Simulation summary

low cristobalite (silicon dioxide); r2SCAN shifted to the HSE06 gap; real part of the refractive index at 589 nm with the electric field perpendicular to c: 1.47; n (E ∥ c, λ = 589 nm): 1.48; vs lab value: refractive index 1.487 (low-temperature cristobalite (tetragonal), at 589 nm, in the basal plane), refractive index 1.484 (powder, at 589 nm, along c, grain immersion in white light)
triclinic CsRbGeOSe2 (P-1, No. 2); r2SCAN+rVV10 shifted to the HSE06 gap; refractive index for 589 nm light polarised at an angle of 33° to the a-axis: 1.84; refractive index (589 nm, 42° from c): 1.93; refractive index at 589 nm for light polarized at 36° to b: 2.17
tetragonal Tl2CuNiF6 (thallium copper nickel fluoride) (P4/mmm, No. 123); r2SCAN+U shifted to the HSE06 gap; real part of the refractive index at 589 nm with the electric field perpendicular to c: 2.07; n (E ∥ c, λ = 589 nm): 1.84
trigonal AcMgAgP2 (actinium magnesium silver phosphide) (P3m1, No. 156); r2SCAN shifted to the HSE06 gap; real part of the refractive index at 589 nm with the electric field perpendicular to c: 4.20; n (E ∥ c, λ = 589 nm): 4.19
Cs4AcO4 (C2/m); r2SCAN+rVV10 shifted to the HSE06 gap; refractive index (589 nm, 51° from c): 0.52; b-axis refractive index at 589 nm: 1.82; refractive index for 589 nm light polarised at an angle of 18° to the a-axis: 1.83
monoclinic ZnMn2Cl6 (zinc manganese chloride) (C2/c, No. 15); r2SCAN+U+rVV10 shifted to the HSE06 gap; refractive index (589 nm, 15° from c): 1.85; b-axis refractive index at 589 nm: 1.86; refractive index for 589 nm light polarised at an angle of 13° to the a-axis: 1.86
trigonal K3ScTa2O8 (potassium scandium tantalum oxide) (P-3m1, No. 164); r2SCAN shifted to the HSE06 gap; real part of the refractive index at 589 nm with the electric field perpendicular to c: 1.78; n (E ∥ c, λ = 589 nm): 1.84
CsKBr2F2 (I4mm); r2SCAN+rVV10 shifted to the HSE06 gap; real part of the refractive index at 589 nm with the electric field perpendicular to c: 1.56; n (E ∥ c, λ = 589 nm): 2.20
SrSiN2 (Pna21); r2SCAN shifted to the HSE06 gap; n_a(589 nm): 2.17; b-axis refractive index at 589 nm: 2.15; n (E ∥ c, λ = 589 nm): 2.14
monoclinic K3NpO4(O2)2 (P2_1/c, No. 14); r2SCAN shifted to the HSE06 gap; b-axis refractive index at 589 nm: 1.77; refractive index (589 nm, 17° from c): 1.79; refractive index for 589 nm light polarised at an angle of 13° to the a-axis: 1.89
Zn2TiO4 (C2); r2SCAN shifted to the HSE06 gap; refractive index for 589 nm light polarised at an angle of 30° to the a-axis: 2.15; b-axis refractive index at 589 nm: 2.17; refractive index (589 nm, 30° from c): 2.18; vs lab value: Zn2TiO4 (Fd-3m): refractive index 2.17 (at 589 nm)
monoclinic barium bismuth oxyborate (BaBiBO4) (P2_1/m, No. 11); r2SCAN shifted to the HSE06 gap; refractive index (589 nm, 16° from c): 2.03; b-axis refractive index at 589 nm: 2.06; refractive index for 589 nm light polarised at an angle of 39° to the a-axis: 2.08
tetragonal calcium sulphate (CaSO4) (I4_1/amd, No. 141); r2SCAN shifted to the HSE06 gap; real part of the refractive index at 589 nm with the electric field perpendicular to c: 1.63; n (E ∥ c, λ = 589 nm): 1.68; vs lab value: CaSO4 (P6222): refractive index 1.548 (at 589 nm, along c, uniaxial form); CaSO4 (γ, P6222): refractive index 1.505 (at 589 nm, in the basal plane)
SrCaCuO3 (C2/m); r2SCAN shifted to the HSE06 gap; n (E ∥ c, λ = 589 nm): 1.88; n(589 nm) for E ⊥ bc: 2.03; b-axis refractive index at 589 nm: 2.74
orthorhombic zinc difluoride (ZnF2) (Cmce, No. 64); r2SCAN+rVV10 shifted to the HSE06 gap; n_a(589 nm): 1.52; b-axis refractive index at 589 nm: 1.52; n (E ∥ c, λ = 589 nm): 1.46; vs lab value: ZnF2 (P42/mnm): refractive index 1.495 (at 589 nm, in the basal plane), refractive index 1.525 (at 589 nm, along c)
rhombohedral ScGa(BO3)2 (R-3, No. 148); r2SCAN shifted to the HSE06 gap; real part of the refractive index at 589 nm with the electric field perpendicular to c: 1.85; n (E ∥ c, λ = 589 nm): 1.79
orthorhombic LiAgZnF4 (lithium silver zinc fluoride) (Imma, No. 74); r2SCAN shifted to the HSE06 gap; n_a(589 nm): 1.57; b-axis refractive index at 589 nm: 1.56; n (E ∥ c, λ = 589 nm): 1.56
monoclinic CoGaTeO6 (C2/c, No. 15); r2SCAN+U shifted to the HSE06 gap; b-axis refractive index at 589 nm: 2.47; refractive index for 589 nm light polarised at an angle of 32° to the a-axis: 2.49; refractive index (589 nm, 33° from c): 2.60
rhombohedral CsAg2GaF6 (cesium silver gallium fluoride) (R-3, No. 148); r2SCAN shifted to the HSE06 gap; real part of the refractive index at 589 nm with the electric field perpendicular to c: 1.57; n (E ∥ c, λ = 589 nm): 1.56
rhombohedral Tb7PtI12 (terbium platinum iodide) (R-3, No. 148); r2SCAN+rVV10 shifted to the HSE06 gap; real part of the refractive index at 589 nm with the electric field perpendicular to c: 2.23; n (E ∥ c, λ = 589 nm): 2.18
KBi3O4Cl2 (Cmcm); r2SCAN shifted to the HSE06 gap; n_a(589 nm): 2.24; b-axis refractive index at 589 nm: 2.10; n (E ∥ c, λ = 589 nm): 2.23
trigonal Ca-Mg-Bi compound CaMg2Bi2 (P-3m1, No. 164); r2SCAN+rVV10 shifted to the HSE06 gap; real part of the refractive index at 589 nm with the electric field perpendicular to c: 4.18; n (E ∥ c, λ = 589 nm): 4.34
monoclinic K2Ru3O8 (potassium ruthenium oxide) (C2/m, No. 12); r2SCAN shifted to the HSE06 gap; refractive index (589 nm, 9° from c): 2.50; RI at 589 nm (almost normal to the bc plane): 2.15; b-axis refractive index at 589 nm: 3.25
triclinic Na5H7Se4O18 (P-1, No. 2); r2SCAN shifted to the HSE06 gap; refractive index for 589 nm light polarised at an angle of 45° to the a-axis: 1.60; refractive index at 589 nm for light polarized at 38° to b: 1.62; refractive index (589 nm, 8° from c): 1.63